{"compound": "NaNCO", "space_group": "R3m", "system": "under biaxial strain of +1.5% in the (0001) plane", "method": "DFT (PBEsol)", "lowest optical phonon at the zone centre (negative if imaginary) [cm⁻¹]": 113.6}
{"compound": "lutetium aluminum gallium oxide Lu₂AlGaO₆", "space_group": "R3", "method": "r2SCAN meta-GGA", "remark": "doubtful", "hole mass (harmonic mean over directions) [m_e]": 2.622}
{"compound": "hcp lutetium", "system": "pressure: 2 GPa", "method": "r2SCAN meta-GGA", "density of states within about 0.2 eV of the Fermi level [states/eV per atom]": 1.570, "Drude plasma energy (mean over directions) [eV]": 4.326, "Drude plasma energy (in the basal plane) [eV]": 3.615, "Drude plasma energy (along c) [eV]": 5.478, "resistivity times mean free path, ρλ (mean over directions) [10⁻¹⁶ Ω m²]": 9.726, "resistivity times mean free path, ρλ (in the basal plane) [10⁻¹⁶ Ω m²]": 14.51}
{"compound": "SeO₂ (selenium dioxide)", "space_group": "Cc", "method": "r2SCAN meta-GGA", "theoretical band gap [eV]": 3.47}
{"compound": "AlH₃ (aluminum hydride)", "space_group": "R3̄c", "system": "pressure: 15 GPa", "method": "DFT (PBE)", "hole mass (harmonic mean over directions) [m_e]": 0.802}
{"compound": "demartinite (K2SiF6)", "space_group": "P63mc", "method": "DD-r2SCANH", "theoretical band gap [eV]": 14.10, "lab value": "K2SiF6 (Fm-3m): optical gap = 9.6 eV (powder, 7.3 K, exciton peak in synchrotron VUV luminescence excitation spectrum)"}
{"compound": "C15 Ir₂Sr", "system": "under biaxial strain of +1.5% in the (001) plane", "method": "DFT (PBEsol)", "volume [Å³/atom]": 18.8}
{"compound": "cesium manganese phosphide CsMnP", "space_group": "P4/nmm", "method": "r2SCAN+rVV10", "formation energy [eV/atom]": -0.69}